First-principles data

r2SCAN gives MgCd2P2 (P-3m1) an electron effective mass of 0.23 m_e.
r2SCAN+rVV10 predicts that MnSnO3(OH) (Cc, No. 9) has a lead of parallel spins over the best other order of -12 meV per magnetic atom.
In experiments on PbTe (cubic, Fm-3m), the work function is 5 eV (298 K). WC predicts that the B1 lead monotelluride (110) surface (slab thickness = 7.0 Å) has a work function of 4.49 eV.
PET-OMAD-S (machine-learned potential) predicts that Ti2TaC2N (P-3m1, No. 164) has a shear modulus (Hill average) of 171.2 GPa, a Young's modulus (Hill average) of 423.1 GPa, an elastic constant C11 of 479.8 GPa, an elastic constant C12 of 147.0 GPa, an elastic constant C13 of 171.2 GPa and an elastic constant C33 of 461.7 GPa.
Measurements on InCl (P213) find a volume of 29.56 Å³/atom (diffraction). r2SCAN+rVV10 gives indium monochloride (InCl) (R3m, No. 160) a volume of 31.9 Å³/atom.
r2SCAN gives Rb2TlPb3F9 (P3c1, No. 158) a volume of 20.2 Å³/atom.
r2SCAN predicts that La2MgZrO6 (P21/c, No. 14) has a density of 6.13 g/cm³, an energy above competing phases of 4 meV/atom and a cohesive energy of 6.83 eV/atom.
PBEsol gives RbSnAs (P63mc, No. 186) an elastic constant C13 of 15.80 GPa, an elastic constant C33 of 42.62 GPa, an elastic constant C44 of 16.63 GPa, a Poisson's ratio (Hill average) of 0.248, a longitudinal speed of sound in a polycrystal of 3.241 km/s and a transverse speed of sound in a polycrystal of 1.877 km/s.
linear response in r2SCAN predicts that hexagonal antiperovskite NaBa3N has an electron-phonon coupling λ of 0.24.
HSEsol predicts that RbPbF3 (I4/mcm) has a calculated band gap of 4.06 eV.
r2SCAN predicts that antifluorite dimagnesium stannide (Fm-3m, No. 225) has a magnetic moment of 0.00 μB/atom.
SevenNet-l3i5 (machine-learned potential) gives HgZn2O3 (Cm, No. 8) a shear modulus (Hill average) of 19.70 GPa, a Young's modulus (Hill average) of 55.74 GPa, a Poisson's ratio (Hill average) of 0.415, a longitudinal speed of sound in a polycrystal of 4.271 km/s, a transverse speed of sound in a polycrystal of 1.631 km/s and an elastic Debye temperature of 227.6 K.
GW (G0W0 from r2SCAN) gives palladium(IV) oxide (PdO2) (P-3m1, No. 164) (start: r²SCAN) a calculated band gap of 1.92 eV.
r2SCAN predicts that AgCuSn2 (P-3m1, No. 164) has a lowest optical phonon at the zone centre (negative if imaginary) of 90.30 cm⁻¹.
r2SCAN gives molybdenum dihydride (MoH2) (Fm-3m, No. 225) a bulk modulus of 220 GPa.
r2SCAN+rVV10 predicts that NiFeSe2 (Pmma, No. 51) has a formation energy of -0.29 eV/atom.
r2SCAN+rVV10 predicts that thallium gallium selenide (TlGaSe2) (I4/mcm, No. 140) has a density-of-states mass of the electrons of 0.377 mₑ, an electron mass in the lightest direction of 0.265 mₑ, an electron mass in the heaviest direction of 0.468 mₑ, an electrons' distance to the next band at their edge of 2.13 eV, a density-of-states mass of the holes of 1.125 mₑ and a hole mass in the lightest direction of 0.401 mₑ.
In experiments on KO3Br (R3m), the volume is 16.95 Å³/atom (diffraction). PBE gives KO3Br (R3m, No. 160) a volume of 18.8 Å³/atom.
r2SCAN+rVV10 gives PbAl2Te4 (I422, No. 97) a formation energy of -0.49 eV/atom.
In experiments on Si0.5Ge0.5 (alloy, amorphous), the optical gap is 1.45 eV (film, hydrogenated a-Si,Ge:H, about 50 at.% Ge, glow discharge, Tauc plot). LDA predicts that zinc blende SiGe (F-43m, No. 216) has a calculated band gap of 0.53 eV.
Experimentally, unstrained GaP (F-43m) has a volume of 20.24 Å³/atom (diffraction). AM05 predicts that gallium monophosphide (GaP) (-1.6% (001) biaxial strain) has a volume of 19.8 Å³/atom.
PBEsol gives ε-zirconium(II) hydride (ε_[100] = -3.6%, uniaxial) a density of states within about 0.2 eV of the Fermi level of 0.270 states/eV per atom, a mean Fermi velocity of 3.633 10⁵ m/s, a Drude plasma energy (mean over directions) of 3.594 eV, a resistivity times mean free path, ρλ (mean over directions) of 17.16 10⁻¹⁶ Ω m², an energy relative to the unstrained cell of 5.225 meV/atom and a uniaxial stress, positive in tension of -3.811 GPa.
r2SCAN+D4 predicts that ZrNI (R-3m) has a formation energy of -1.65 eV/atom.
r2SCAN predicts that Ba2Ga2H9F (R3, No. 146) has a density of 3.93 g/cm³, an energy above competing phases of 36 meV/atom and a cohesive energy of 2.94 eV/atom.
Tsu-Esaki tunnelling with the PBEsol/HSE06 barrier and PBEsol band mass gives the TiN electrode on the HfO2/SiO2 bilayer (1.8 nm/0.7 nm) with 2 N at the O plane and 1 Ti at the cap plane a log10 of the gate leakage of -2.41 A/cm².
PBEsol+DMFT at 600 K predicts that LiCrVO4 (Imma, No. 74) has a magnetic ions' share of the states at the poorer edge of the gap by DMFT, taken as 0 if there is no gap or a wide band sets it of 78 % and a mean lasting moment of the Cr atoms by DMFT of 2.9 μB.
PET-OMAD-S+D3(BJ) (machine-learned potential) predicts that a two-dimensional (2D) nanosheet of WMoS2Se2 (Pm, No. 6) (N = 2 layers) has a cleavage energy of 0.92 J/m2.
r2SCAN+U gives KLiO (Cmce, No. 64) an energy above competing phases of 8 meV/atom.
r2SCAN predicts that TaW2N3 (P-62m, No. 189) (remark: without LO-TO splitting) has a highest zone-center phonon of 591 cm-1.
r2SCAN gives K3Na3(NO2)Br5 (P-1, No. 2) a density of 2.83 g/cm³, an energy above competing phases of 33 meV/atom and a cohesive energy of 3.24 eV/atom.
r2SCAN gives NiCuAl (P3m1, No. 156) a bulk modulus of 152 GPa.
Boltzmann equation in PET-MAD, on a structure that the potential relaxed and DFT didn't gives Li2BeCl4 (R-3) (temperature: 300) a share of the lattice thermal conductivity that is tunnelling between modes at 300 K by the Boltzmann equation in a learned potential of 48 %, a share of the heat-carrying phonons' scattering that is by four-phonon collisions at 300 K by the Boltzmann equation in a learned potential of 22 % and a free path beyond which half of the heat is carried at 300 K by the Boltzmann equation in a learned potential of 7.1 nm.